Calculated properties

According to HSE06, BeCo2Si in No. 123 has a formation energy of -0.31 eV per atom.
At the r2SCAN level, LaNdCu2O2S2 in No. 99 (remark: 4f levels left out) shows a calculated least direct gap of 2.10 eV.
According to r2SCAN, CdHg3S4 in P-43m (on the lattice of MgHg3S4) has a bulk modulus of 68 GPa.
At the r²SCAN with spin–orbit coupling level, CrNi7 in No. 225 shows a spin magnetisation of 0.97 T.
At the r2SCAN level, CaLa2Ag9 in R-3m shows a formation energy of -0.19 eV per atom.
At the r2SCAN level, Lu4P3Sb in No. 65 shows an elastic Debye temperature of 315.4 K.
At the r2SCAN level, Mg2ZrS4 in No. 91 shows a bulk modulus of 71 GPa.
According to PBEsol, Ba2SrNa in No. 65 (remark: doubtful: it relaxed to a cell whose proportions differ from the given one's by over 8%) has a lowest optical phonon at the zone centre (negative if imaginary) of 42.68 cm⁻¹, a resistivity from phonons at 300 K (in the basal plane) of 56.12 μΩ cm, a resistivity from phonons at 300 K (along c) of 113.6 μΩ cm, an electron-phonon coupling constant λ of 0.471 and an electrons' mean free path at 300 K of 5.256 nm.
At the HSE06 level, BaVO(H2PO4)(PO4)·H2O in No. 14 shows a sizes of the largest moments within atomic spheres (V) of 0.72 μB and a sizes of the largest moments within atomic spheres (O) of 0.10 μB.
According to r2SCAN, YPt2Zn3 in No. 191 has a bulk modulus of 137 GPa.
At the r²SCAN+rVV10 level, NaSn(C2O4)F·H2O in No. 2 shows a volume of 12.1 Å³ per atom. When NaSn(C2O4)F·H2O (P-1) is measured, the volume is 12.86 Å³/atom (300 K, diffraction).
According to r2SCAN, scandium(III) selenide in No. 70 has a rms displacement along one axis (Sc, 0 K) of 4.8 pm, a rms displacement along one axis (Sc, 300 K) of 9.1 pm, a rms displacement along one axis (Se, 0 K) of 4.2 pm and a rms displacement along one axis (Se, 300 K) of 8.8 pm.
According to r2SCAN, Sn2GeSi5 in No. 44 has a volume of 23.9 Å³ per atom.
According to HSE06, SrPt(PO4)2 in No. 15 has an electronic permittivity of 3.33, a refractive index of 1.82, a birefringence of 0.109, a reflectance below the gap of 0.085 and an electronic polarisability of 16.0 Å³ per formula unit.
At the r²SCAN+rVV10 with HSE06 band edges level, a tellurium interstitial in MgCd4Te5 in No. 119 (Δμ at the growth limit of lowest defect ΔH_f) shows a formation energy with Fermi level in mid gap of 1.93 eV.
According to HSE06+BSE, La2NbVO8 in No. 119 (remark: doubtful) has a binding energy of the lowest direct exciton of 1.581 eV, an energy of the lowest bright exciton of 3.808 eV and a refractive index at 589 nm with excitons of 2.072.
At the MS2 level, Sc17Ru9Hg9 in No. 99 shows a volume of 18.9 Å³ per atom.
According to r2SCAN, ZrNb3 in No. 71 has a states at the Fermi level per eV per atom of its element (Zr 4d) of 1.13 and a states at the Fermi level per eV per atom of its element (Nb 4d) of 1.34.
According to r2SCAN, CaAgZn in C2/m has a plasma frequency of 5.03 eV, a rms Fermi velocity of 6.33 ×10⁵ m/s, a resistivity times mean free path of 13.3 ×10⁻¹⁶ Ω m², a lowest plasma frequency of 4.33 eV, a highest plasma frequency of 5.90 eV and a resistivity times mean free path along best axis of 10.3 ×10⁻¹⁶ Ω m².
According to r²SCAN+rVV10, La6Bi2Te3Se in C2/m has an elastic constant (C44) of 65.5 GPa, an elastic constant (C55) of 24.6 GPa, an elastic constant (C66) of 19.7 GPa, an elastic constant (C15) of 20.6 GPa, an elastic constant (C25) of -10.8 GPa and an elastic constant (C35) of -8.8 GPa.
According to r2SCAN, Ca3NiP4 in No. 71 has a shear modulus of 38.3 GPa, a Young's modulus of 97.2 GPa, a Poisson ratio of 0.27, a density of 3.02 g/cm³, a hydrostatic bulk modulus of 69.1 GPa and a universal anisotropy index of 0.53.
According to r2SCAN, SrMg5In6 in No. 65 has an absorption of a small sphere in water (400 to 700 nm) of 11 μm²/μm³ and an absorption of a small sphere in water (700 to 1350 nm) of 2.1 μm²/μm³.
At the r2SCAN level, MgMo3S4 (100) in No. 2 (terminated by Mg over S) shows a surface energy of 0.53 J/m².
According to r2SCAN, Zr2CuAs2 in No. 194 has a density of states within about 0.4 eV of the Fermi level of 0.504 states/eV per atom.
According to r²SCAN+rVV10, CH4FMgNa3O7P2 in No. 11 has an electrons per atom (filled shells, O 2p) of 5.1, a band centre from the valence band top (filled shells, O 2p) of -2.27 eV, an electrons per atom (filled shells, F 2p) of 5.8 and a band centre from the valence band top (filled shells, F 2p) of -2.76 eV.
At the r2SCAN level, Hf4VFe5 in No. 123 shows an electrons per atom (filled shells, Hf 5d) of 3.2, a band centre from the Fermi level (filled shells, Hf 5d) of -2.39 eV, an electrons per atom (filled shells, V 3d) of 3.9, a band centre from the Fermi level (filled shells, V 3d) of -2.18 eV, an electrons per atom (filled shells, Fe 3d) of 6.9 and a band centre from the Fermi level (filled shells, Fe 3d) of -1.97 eV.
According to r²SCAN+U, Sr7Mn4O15 in No. 14 has a hole mass (at 17° from a) of 17 m_e, a hole mass (at 17° from the normal to the ab plane) of 24 m_e and a hole mass (along b) of 33 m_e.
At the r2SCAN level, Sc3NiGe3 in No. 12 shows an interband ε2 (3 eV) of 14 and an interband ε2 (5 eV) of 11.
According to r²SCAN+D4, alpha-molybdenum trioxide in No. 62 has an exfoliation energy of 20.62 meV/Å².
At the RPBE level, Pd2Sb (010) in No. 36 shows an adsorption energy of O by RPBE of 1.68 eV.
At the Boltzmann equation in r²SCAN+rVV10 level, HgGaAlSiAs4 in Pc shows a share of the lattice thermal conductivity that is tunnelling between modes at 300 K by the Boltzmann equation in r2SCAN of 1.66 %, a ratio of the best direction's lattice thermal conductivity to the worst's at 300 K by the Boltzmann equation in r2SCAN of 1.40, a lattice thermal conductivity in its worst direction at 300 K by the Boltzmann equation in r2SCAN of 4.58 W/(m K), a mean width of the phonons, as a share of their frequency, at 300 K by the Boltzmann equation in r2SCAN of 0.95 %, a mean lattice thermal conductivity at 300 K by the Boltzmann equation in r2SCAN of 5.35 W/(m K) and a mean lattice thermal conductivity in r2SCAN with dispersion forces at 300 K in grains of 50 nm of 1.8 W/(m K).
According to r2SCAN, the complex formed by indium at the hafnium position and copper in an interstitial position in monoclinic hafnium oxide in No. 14 (remark: the host may rearrange around In_Hf–Cu_i(-2)) has a binding energy (positive if they attract) (In_Hf(-1) + Cu_i(-1) → In_Hf–Cu_i(-2)) of 0.15 eV.